hexagonal MoAu5 (P-62m), biaxially strained by +1% in the (0001) plane / GGA-PBEsol / net magnetization: 0.13 Bohr magnetons per atom
cubic BNbO4 (F-43m) / SevenNet-0 (machine-learned potential) / mean atomic volume: 18.7 A^3/atom; vs measured: BNbO4 (I41/amd): volume 8.81 Å³/atom (diffraction)